Simulation summary

Cs₂Sb₃O₁₃P₃ [P1̄, #2] was studied in r²SCAN, where its cell volume per atom equals 17.5 Å^3/atom. In the lab, it shows a volume of 17.13 Å³/atom (302 K, diffraction).
Within HSE06 with r²SCAN's spin-orbit shift, a vertical GaS/BiI₃ heterostructure of monolayers is found to have a calculated band gap of the bottom layer of 2.164 eV and a calculated band gap of the top layer of 3.297 eV.
Within HSE06+D3(BJ), BiSb3Se6 [Pmn21] is found to have a Sb₂Se₃–Bi₂Se₃ mixing energy (Pnma endmembers as reference) of 2.513 meV atom⁻¹.
Within DD-r²SCANH, HgLiBr₃ [C2/m, #12] is found to have a calculated energy band gap of 4.06 eV.
Fe₂ZrSr₃O₉ [P3̄m1, #164] was studied in HSE, where its density of states within about 0.4 eV of the Fermi energy equals 0.049 states/eV per atom, its degree of spin polarisation around EF equals 97.95 % and its largest atomic spin magnetic moment equals 3.625 Bohr magnetons.
Within r²SCAN, LaPdAu3 [P21/m] is found to have a spectral reflectance R(λ) at 450 nm of 48 %, a spectral reflectance R(λ) at 550 nm of 47 %, a spectral reflectance R(λ) at 633 nm of 49 % and a spectral reflectance R(λ) at 650 nm of 50 %.
Within r²SCAN, Al₂Pt₂Ca [P4/nmm, #129] is found to have a hyperbolic spectral bandwidth Δ(ħω) of 0.00 eV and an average interband dielectric loss factor ε″ over the 800–2500 nm band of 53.
Within r²SCAN, K₂SbF₆ [P4₂/mnm, #136] is found to have a net magnetization of 0.00 μ_B/atom.